Rb3SbS3 (space group P2_13), temp. 300 K / r2SCAN+rVV10 / κ_L: 0.38 W/mK / κ_lat without phonon-isotope scattering: 0.38 W/mK / lattice thermal conductivity of a polycrystal with 100 nm grains: 0.34 W/mK / lattice thermal diffusivity: 0.32 mm²/s / volumetric specific heat at constant volume: 1.19 MJ/(m³ K) / heat-capacity-weighted anharmonic phonon linewidth as a percentage of frequency: 6.2
KScSeS (space group R3m), temp. 300 K / r²SCAN / κ_L,a: 5.3 W/mK / LTC along the b-axis: 5.3 W/mK / lattice part of the thermal conductivity along c: 2.8 W/mK
AgMn3O8 (space group C2/m), at 300 K / r2SCAN+U / κ_L,a: 4.3 W/mK / LTC along the b-axis: 5.2 W/mK / lattice part of the thermal conductivity along c: 3.3 W/mK
delta′-strontium metasilicate (space group P2_1/c), temp. 600 K / r²SCAN / κ_L,a: 1.5 W/mK / LTC along the b-axis: 1.4 W/mK / lattice part of the thermal conductivity along c: 1.5 W/mK
Ba3Bi2 (space group P-3m1), at 600 K / r2SCAN+rVV10 / κ_L,a: 0.46 W/mK / LTC along the b-axis: 0.46 W/mK / lattice part of the thermal conductivity along c: 0.46 W/mK
InVO(PO4) (space group P-1), temp. 300 K / r2SCAN+U / κ_L: 5.5 W/mK / κ_lat without phonon-isotope scattering: 5.5 W/mK / lattice thermal conductivity of a polycrystal with 100 nm grains: 3.5 W/mK / lattice thermal diffusivity: 2.2 mm²/s / volumetric specific heat at constant volume: 2.45 MJ/(m³ K) / heat-capacity-weighted anharmonic phonon linewidth as a percentage of frequency: 1.7
Li2TaNbO6 (space group R3), at 600 K / r²SCAN / κ_L,a: 2.4 W/mK / LTC along the b-axis: 2.4 W/mK / lattice part of the thermal conductivity along c: 3.1 W/mK
yttrium magnesium chromium sulfide (YMg2Cr3S8) (space group R-3m), temp. 300 K / r²SCAN / κ_L,a: 11 W/mK / LTC along the b-axis: 11 W/mK / lattice part of the thermal conductivity along c: 12 W/mK
MgZrN2 (space group Pnma), at 300 K / r²SCAN / κ_L: 22 W/mK / κ_lat without phonon-isotope scattering: 23 W/mK / lattice thermal conductivity of a polycrystal with 100 nm grains: 10 W/mK / lattice thermal diffusivity: 9.4 mm²/s / volumetric specific heat at constant volume: 2.32 MJ/(m³ K) / heat-capacity-weighted anharmonic phonon linewidth as a percentage of frequency: 1.1
SrTa4O11 (space group P6322), at 300 K / r²SCAN / κ_L,a: 1.8 W/mK / LTC along the b-axis: 1.8 W/mK / lattice part of the thermal conductivity along c: 3.4 W/mK
quartz-type germania, temp. 300 K / r²SCAN / κ_L: 7.2 W/mK / κ_lat without phonon-isotope scattering: 7.3 W/mK / lattice thermal conductivity of a polycrystal with 100 nm grains: 4.9 W/mK / lattice thermal diffusivity: 3.4 mm²/s / volumetric specific heat at constant volume: 2.13 MJ/(m³ K) / heat-capacity-weighted anharmonic phonon linewidth as a percentage of frequency: 1.6 [experimental value: GeO2 (P42/mnm): thermal conductivity 52.9 W/(m K) (film, 1100 nm, along c, 300 K, time-domain thermoreflectance)]
strontium calcium titanium sulfide (Sr3Ca3TiS8) (space group R-3m), temp. 300 K / r2SCAN+rVV10 / κ_L: 3.9 W/mK / κ_lat without phonon-isotope scattering: 3.9 W/mK / lattice thermal conductivity of a polycrystal with 100 nm grains: 2.4 W/mK / lattice thermal diffusivity: 2.6 mm²/s / volumetric specific heat at constant volume: 1.51 MJ/(m³ K) / heat-capacity-weighted anharmonic phonon linewidth as a percentage of frequency: 1.6
Zn3Se2S (space group Cc), at 300 K / r²SCAN / κ_L: 15 W/mK / κ_lat without phonon-isotope scattering: 15 W/mK / lattice thermal conductivity of a polycrystal with 100 nm grains: 5.7 W/mK / lattice thermal diffusivity: 8.2 mm²/s / volumetric specific heat at constant volume: 1.79 MJ/(m³ K) / heat-capacity-weighted anharmonic phonon linewidth as a percentage of frequency: 1.2
NiTi4(PO4)6 (space group R-3), temp. 600 K / r2SCAN+U / κ_L: 1.8 W/mK / κ_lat without phonon-isotope scattering: 1.8 W/mK / lattice thermal conductivity of a polycrystal with 100 nm grains: 1.7 W/mK / lattice thermal diffusivity: 0.63 mm²/s / volumetric specific heat at constant volume: 2.86 MJ/(m³ K) / heat-capacity-weighted anharmonic phonon linewidth as a percentage of frequency: 6.2
calcium gold arsenide (CaAuAs) (space group P6_3/mmc), temp. 300 K / r²SCAN (remark: metallic, and in good metals electrons carry most of the heat; the lattice part leaves out scattering by electrons, so may be too high) / κ_L,a: 2.2 W/mK / LTC along the b-axis: 2.2 W/mK / lattice part of the thermal conductivity along c: 1.0 W/mK
barium magnesium arsenide (Ba3Mg2As4) (space group C2/m), temp. 300 K / r2SCAN+rVV10 / κ_L,a: 2.0 W/mK / LTC along the b-axis: 3.2 W/mK / lattice part of the thermal conductivity along c: 1.8 W/mK
strontium iron oxide (Sr3Fe2O5) (space group Immm), temp. 600 K / r2SCAN+U / κ_L,a: 2.2 W/mK / LTC along the b-axis: 3.5 W/mK / lattice part of the thermal conductivity along c: 2.9 W/mK
zinc indium tin arsenide (ZnIn2SnAs4) (space group I-42m), temp. 600 K / r2SCAN+rVV10 / κ_L: 7.3 W/mK / κ_lat without phonon-isotope scattering: 7.3 W/mK / lattice thermal conductivity of a polycrystal with 100 nm grains: 3.5 W/mK / lattice thermal diffusivity: 4.7 mm²/s / volumetric specific heat at constant volume: 1.54 MJ/(m³ K) / heat-capacity-weighted anharmonic phonon linewidth as a percentage of frequency: 2.8
gold rhodium fluoride (AuRhF6) (space group R-3), temp. 300 K / r²SCAN / κ_L: 6.1 W/mK / κ_lat without phonon-isotope scattering: 6.1 W/mK / lattice thermal conductivity of a polycrystal with 100 nm grains: 4.7 W/mK / lattice thermal diffusivity: 2.3 mm²/s / volumetric specific heat at constant volume: 2.69 MJ/(m³ K) / heat-capacity-weighted anharmonic phonon linewidth as a percentage of frequency: 3.8
Al2SbTe4 (space group P4/nnc), temp. 600 K / r2SCAN+rVV10 / κ_L: 0.91 W/mK / κ_lat without phonon-isotope scattering: 0.92 W/mK / lattice thermal conductivity of a polycrystal with 100 nm grains: 0.68 W/mK / lattice thermal diffusivity: 0.73 mm²/s / volumetric specific heat at constant volume: 1.25 MJ/(m³ K) / heat-capacity-weighted anharmonic phonon linewidth as a percentage of frequency: 2.9
ErFeO3 orthoferrite, temp. 300 K / r2SCAN+U / κ_L,a: 5.4 W/mK / LTC along the b-axis: 4.8 W/mK / lattice part of the thermal conductivity along c: 5.5 W/mK
BeO (beryllium oxide) (space group P4_2/mnm), temp. 300 K / r²SCAN / κ_L: 210 W/mK / κ_lat without phonon-isotope scattering: 210 W/mK / lattice thermal conductivity of a polycrystal with 100 nm grains: 90 W/mK / lattice thermal diffusivity: 69 mm²/s / volumetric specific heat at constant volume: 3.00 MJ/(m³ K) / heat-capacity-weighted anharmonic phonon linewidth as a percentage of frequency: 0.28 [experimental value: BeO (P63mc): thermal conductivity 2.5 W/(cm K) (approximate)]
sodium barium zirconium fluoride (NaBaZrF7) (space group Pnma), temp. 300 K / r²SCAN / κ_L,a: 1.2 W/mK / LTC along the b-axis: 1.8 W/mK / lattice part of the thermal conductivity along c: 0.94 W/mK
MnSeS (space group R3m), temp. 600 K / r2SCAN+rVV10 / κ_L,a: 17 W/mK / LTC along the b-axis: 17 W/mK / lattice part of the thermal conductivity along c: 1.1 W/mK